Experiment gives UPtGa5 (P4/mmm, for U) an ordered moment of 0.25 μB.
Experiments find that Tb2Co2Al (Immm, polycrystal, for Co, 2 K) has an ordered moment of 0.26 μB.
Experiments find that PrMnSi (Pmmn, powder, for Pr, 2 K) has an ordered moment of 2.5 μB.